Formula, Space group, System, expt., Theory, K0 [GPa]
Ga3AlBi3As, No. 6, -, -, MACE-MPA-0 (machine-learned potential), 45
Fe3O4, Cmcm, -, "Fe3O4 (cubic inverse spinel, Fd-3m): bulk modulus 181 GPa (300 K, X-ray diffraction in diamond anvil cell)", r2SCAN+U, 197
AgAl7, No. 225, -, -, DFT-r2SCAN, 94
Lu2AlSi2, No. 71, -, -, DFT-r2SCAN, 100
Ti2NiIrCu2Al2, P-4m2, -, -, DFT-r2SCAN, 179
BeSiAs2, No. 26, -, -, DFT-r2SCAN, 84
ScZrZn4, No. 71, -, -, DFT-r2SCAN, 98
LuVPO, No. 51, on the lattice of LuVAsO, -, DFT-PBEsol, 85
CrFeNi6, No. 123, -, -, DFT-r2SCAN, 195
Nb5CrC5, Cm, -, -, DFT-r2SCAN, 237
W4Mo4Cr, Fmmm, -, -, DFT-r2SCAN, 291
KBaPO4, No. 62, -, -, DFT-r2SCAN, 61
Bi3SbSe6, No. 11, -, -, r2SCAN+rVV10, 31
ordered Hf0.2Zr0.8N, No. 87, -, -, DFT-r2SCAN, 267
Cs4Ti3S14, No. 15, -, -, r2SCAN+rVV10, 22
TiO, No. 1, -, -, r2SCAN+U, 156
MnFeB2, No. 38, -, -, DFT-r2SCAN, 240
VW2MoCr, No. 11, -, -, DFT-r2SCAN, 242
SrGe(BO3)2, No. 148, -, -, DFT-r2SCAN, 132
Ag2TeS3, Cc, -, -, r2SCAN+rVV10, 31
Ba24CuSn7O40, No. 82, -, -, DFT-r2SCAN, 48
KHg, No. 2, -, -, DFT-r2SCAN, 11
Ti2Se2S, No. 166, -, -, r2SCAN+rVV10, 51
Sc3CoPt2, No. 65, -, -, DFT-r2SCAN, 134
CsMo6Te7, No. 148, -, -, r2SCAN+rVV10, 35
C11H12N4O8Zn2, No. 2, -, -, r2SCAN+rVV10, 25
Rh3Cu2Ag2, No. 63, -, -, MACE-MPA-0 (machine-learned potential), 129
CoIr, No. 187, -, -, DFT-r2SCAN, 287
SrY2Ir2, I4/mmm, -, -, DFT-r2SCAN, 82
UFeSi, Pnma, -, -, DFT-r2SCAN, 88
La3Y2Au3, No. 71, -, -, DFT-r2SCAN, 58
MgIr2Ga2, No. 127, -, -, DFT-r2SCAN, 180